{"compound": "cubic Lu3Si", "space_group": "Pm-3m, #221", "method": "HSE12", "calculated band gap [eV]": 0.00}
{"compound": "fluorite-type CoSi2", "space_group": "Fm-3m, #225", "system": "(001) biaxial strain, ε∥ = +2%, ε⊥ = 0", "method": "WC", "calculated band gap [eV]": 0.00}
{"compound": "orthorhombic RhFeLa2Ge4", "space_group": "Amm2, #38", "method": "vdW-DF2", "calculated band gap [eV]": 0.00}
{"compound": "Mn4In4Se5S5", "space_group": "Cm", "method": "HSE06", "calculated band gap [eV]": 1.19}
{"compound": "NiCu3", "space_group": "Pmmn", "system": "(001) surface, 17.2 Å film", "experiment": "bulk Cu0.75Ni0.25 (alloy, Fm-3m): band gap = 0 eV (metallic, no gap)", "method": "HSE06", "calculated band gap [eV]": 0.00}
{"compound": "monoclinic Hg3CeSe2F6", "space_group": "C2/m, #12", "method": "HSE06", "calculated band gap [eV]": 2.49}
{"compound": "ScSiSe3", "space_group": "P-31m", "method": "HSE06", "calculated band gap [eV]": 1.93}
{"compound": "orthorhombic BiSnAu3Sb", "space_group": "Cmcm, #63", "method": "HISS", "calculated band gap [eV]": 0.00}
{"compound": "triclinic C14H18N4O4S2", "space_group": "P-1, #2", "method": "r²SCAN+rVV10", "calculated band gap [eV]": 2.43}
{"compound": "ZrNb6Cl18", "space_group": "R-3", "method": "HSE06", "calculated band gap [eV]": 1.26}
{"compound": "ReB2-type RuB2", "space_group": "P63/mmc", "system": "+1% uniaxial strain along [0001]", "experiment": "unstrained RuB2 (orthorhombic layered, puckered boron honeycomb, Pmmn): band gap = 0 eV (metallic, no gap)", "method": "r2SCAN", "calculated band gap [eV]": 0.00}
{"compound": "Ag2SnSe3", "space_group": "Cmc21", "experiment": "Ag2SnSe3 (phase not stated): band gap = 0.81 eV (293 K, photoelectric measurements)", "method": "HSE06", "calculated band gap [eV]": 0.57}
{"compound": "monoclinic Sn3S4Se2", "space_group": "Cm, #8", "method": "DD-r²SCANH", "calculated band gap [eV]": 1.99}
{"compound": "orthorhombic SnFeHf", "space_group": "Cmcm, #63", "method": "r2SCAN", "calculated band gap [eV]": 0.00}
{"compound": "KNaO", "space_group": "P4/nmm", "method": "r2SCAN", "calculated band gap [eV]": 3.03}
{"compound": "monoclinic Ag5PdMg4", "space_group": "C2/m, #12", "method": "r2SCAN", "calculated band gap [eV]": 0.00}
{"compound": "AgPd5Al4", "space_group": "P4/mmm", "method": "HISS", "calculated band gap [eV]": 0.00}
{"compound": "tetragonal VTiO4", "space_group": "I-4m2, #119", "method": "sX-LDA", "calculated band gap [eV]": 0.00}
{"compound": "rhombohedral HgGeF6", "space_group": "R-3m, #166", "system": "in the unit cell of HgHfF6", "method": "PBEsol", "calculated band gap [eV]": 1.94}
{"compound": "cubic PbNi2Dy", "space_group": "Fm-3m, #225", "method": "LDA", "calculated band gap [eV]": 0.00}
{"compound": "chloranil (C6Cl4O2)", "method": "r²SCAN+D3(BJ)", "calculated band gap [eV]": 1.54}
{"compound": "SrBrCl", "space_group": "F-43m", "method": "GLLB-SC", "calculated band gap [eV]": 8.34}
{"compound": "monoclinic Sn2Ge2SSe3", "space_group": "Pm, #6", "method": "evGW0@PBEsol", "calculated band gap [eV]": 1.02}
{"compound": "LiInP2Se6", "space_group": "C2", "method": "HSE06+D3", "calculated band gap [eV]": 2.13}
{"compound": "orthorhombic TiAlCsO4", "space_group": "Imm2, #44", "method": "HSE06", "calculated band gap [eV]": 5.80}
{"compound": "orthorhombic CdSb", "space_group": "Pbca, #61", "system": "r2SCAN+rVV10 optimized structure", "experiment": "band gap = 0.45 eV (298 K)", "method": "G0W0 from PBE", "calculated band gap [eV]": 0.32}
{"compound": "tetragonal Sb2O2Se", "space_group": "I4/mmm, #139", "method": "LDA", "calculated band gap [eV]": 0.00}
{"compound": "rhombohedral TiHfCN", "space_group": "R3m, #160", "system": "external pressure of 7.5 GPa", "method": "HSE06", "calculated band gap [eV]": 0.00}
{"compound": "tetragonal Pd2Pt2Co (110) surface", "space_group": "I4/mmm, #139", "system": "d_slab = 7.6 Å", "method": "PBEsol+DMFT", "calculated band gap [eV]": 0.00}
{"compound": "monoclinic C17H17N3O", "space_group": "P21, #4", "method": "HSE06", "calculated band gap [eV]": 4.49}
{"compound": "tetragonal SnPtBaGe2", "space_group": "I4mm, #107", "method": "HSE06", "calculated band gap [eV]": 0.00}
{"compound": "orthorhombic AlF3", "space_group": "Cmcm, #63", "experiment": "AlF3 (R-3c): band gap = 11.0 eV (approximate value)", "method": "GW (G0W0 from r²SCAN)", "calculated band gap [eV]": 13.64}